Calculated properties

Crystal, Space group, measured, Theory, Result
YTl, "R-3m, no. 166", -, DFT-PBEsol, mean linear thermal expansion coefficient at 300 K 16.01 10⁻⁶/K; mean Grüneisen parameter at 300 K 1.939; heat capacity at constant pressure at 300 K 51.30 J/(mol K); entropy at 298.15 K 99.14 J/(mol K)
SnGe, "P-3m1, no. 164", -, DFT-PBEsol, lowest optical phonon at the zone centre (negative if imaginary) 26.84 cm⁻¹; mean linear thermal expansion coefficient at 300 K 3.990 10⁻⁶/K; mean Grüneisen parameter at 300 K 0.420; heat capacity at constant pressure at 300 K 48.12 J/(mol K); entropy at 298.15 K 80.64 J/(mol K)
LiMgPdSn, "F-43m, no. 216", -, PET-OMAD-S (machine-learned potential), lowest optical phonon at the zone centre (negative if imaginary) 128.6 cm⁻¹; mean linear thermal expansion coefficient at 300 K 18.27 10⁻⁶/K; mean Grüneisen parameter at 300 K 1.848; heat capacity at constant pressure at 300 K 94.36 J/(mol K); entropy at 298.15 K 129.12 J/(mol K)
rock-salt LiCl, Fm-3m, "linear thermal expansion coefficient = 43.8 10⁻⁶/K (300 K), Grüneisen parameter = 1.81 (NaCl structure, from thermal data), heat capacity = 48 J/(mol K) (298.15 K, evaluated compilation), standard entropy = 59.3 J/(mol K) (cubic, 298 K)", DFT-PBEsol, mean linear thermal expansion coefficient at 300 K 40.92 10⁻⁶/K; mean Grüneisen parameter at 300 K 1.853; heat capacity at constant pressure at 300 K 48.98 J/(mol K); entropy at 298.15 K 57.48 J/(mol K)